Calculations on Ag2Br6CdMn [No. 146] with r2SCAN+U+rVV10 yield a splitting between the top valence band and the next same-spin band of 0.00 eV.

Calculations on AsCa3Cl3 [No. 221] (absolute temperature 300 K) with r2SCAN+rVV10 yield a third-order anharmonic force in classically sampled thermal configurations as a percent of the harmonic force of 18, a percentage share of four-phonon interactions in the scattering of heat-conducting phonons of 23 and a percent of lattice heat conduction due to interband phonon tunneling of 5.

Calculations on the P_N defect in gamma-N4Si3 (in the growth limit that most favours this defect) with r2SCAN with HSE06 band edges (remark: further charges may be stable) yield a defect formation energy E^f for a mid-gap Fermi level of 5.11 eV.

With r²SCAN, we obtain for CaCl2-type O2Sn an atomic volume of 12.1 Å3/atom. Experimentally, O2Sn (P42/mnm) has a volume of 11.92 Å³/atom (diffraction).